DFT results

trigonal PuNaF₄ (space group P3, trigonal) / r²SCAN / calculated band gap E_g 0.8 eV
orthorhombic Mn₃BaP₃ (space group Pmm2, orthorhombic) / r²SCAN / ΔH_f -0.7 eV atom⁻¹
rhombohedral PtSe₂ (space group R3̄m, rhombohedral) / r2SCAN+D4 / atomic volume 25 Å^3/atom [measured: PtSe2 (P-3m1): volume = 20.18 Å³/atom (diffraction)]
tetragonal Li₂NaP₂ (space group I4/mmm, tetragonal) / r²SCAN / ρ 1.91 g/cc / E_hull (compound itself excluded from the hull) 54 meV per atom / cohesive energy of the solid 2.80 eV atom⁻¹ / D(E_F) 0.27 per eV per atom
rhombohedral MgAgF₃ (space group R3̄c, rhombohedral) / r2SCAN+rVV10 / net magnetic moment μ 0.0 μB/atom
monoclinic Lu₂NbO₆H (space group Cc, monoclinic) / r²SCAN / net magnetic moment μ 0.0 μB/atom
AgSbS2 (space group Fd-3m) / r2SCAN+rVV10 / net magnetic moment μ 0.0 μB/atom
rhombohedral MgLi₃Si₂ (space group R3m, rhombohedral) / r²SCAN / ΔH_f -0.2 eV atom⁻¹
zinc-blende ZnS (space group F4̄3m, cubic), +3% biaxial strain in the (001) plane, other dimensions held / LDA / direction-averaged hole mass m_h (harmonic mean) 0.334 mₑ / elastic strain energy 16.30 meV per atom [measured: unstrained ZnS (zincblende, F-43m): hole mass = 0.59 m_e (300 K)]
monoclinic MnB₂O₄ (space group C2, monoclinic) / r2SCAN+U / ρ 3.97 g/cc
Ho2S3 (space group R-3) / r2SCAN+rVV10 / atomic volume 26 Å^3/atom
rhombohedral Ga₅As₄Sb (space group R3m, rhombohedral), -3% biaxial strain in the (10-10) plane / MACE-MPA-0 (machine-learned potential) / elastic strain energy 16.17 meV per atom / ⟨σ_∥⟩ (tension positive) -3.609 GPa
hexagonal Na₃HTe (space group P6₃/mmc, hexagonal) / HSE06 / calculated band gap E_g 3.4 eV
trigonal HfSrF₆ (space group P3̄1c, trigonal) / HSE06 / net magnetic moment μ 0.0 μB/atom
antifluorite Be₂B (space group Fm3̄m, cubic) / derived from r2SCAN and from Eliashberg theory (on PBEsol's linear response) / thermodynamic critical field H_c at 0 K 67 mT
rhombohedral Sc₂CI₂ (space group R3̄m, rhombohedral) / r2SCAN+rVV10 / interlayer sliding barrier 1.13 meV/Å²
trigonal HgCd₂La₃ (space group P3̄m1, trigonal) / r²SCAN / atomic volume 30 Å^3/atom
tetragonal Tc₂MoSi (space group P4/mmm, tetragonal) / r²SCAN / ΔH_f -0.3 eV atom⁻¹
Si, doped with 10^16.95 cm⁻³ Zn and 10^16.56 cm⁻³ P, grown at 1100 °C / r2SCAN / log10 p (cm^-3) 16.71 / supersaturation Δμ 0.00720 eV
diamond (C), at 12 GPa / PET-OMAD-S (machine-learned potential) / polycrystalline P-wave velocity 17.58 km/s / transverse wave speed c_T in a polycrystalline solid 11.61 km/s / Debye temperature from elastic constants 2148 K [measured: C (cubic, Fd-3m) at ambient pressure: transverse speed of sound = 12.304 km/s (0 K); C (diamond, Fd-3m) at ambient pressure: longitudinal speed of sound = 18 km/s (293 K), Debye temperature = 1860 K (approximate value)]
CuAu-ordered GaAlN2 (space group P-4m2), +0.5% biaxial strain in the (001) plane / GGA-PBEsol (remark: doubtful) / strain perpendicular to the (001) plane -0.567 %
orthorhombic ZrYF₇ (space group Imma, orthorhombic) / GGA-PBE / ρ 2.67 g/cc / E_hull (compound itself excluded from the hull) 87 meV per atom / cohesive energy of the solid 5.89 eV atom⁻¹
rhombohedral RhAl₃O₆ (space group R3̄, rhombohedral), no spin / r2SCAN+rVV10 / atomic volume 9 Å^3/atom
tetragonal HgAgRbTe₂ (space group I4̄m2, tetragonal) / r²SCAN / calculated direct band gap 0.56 eV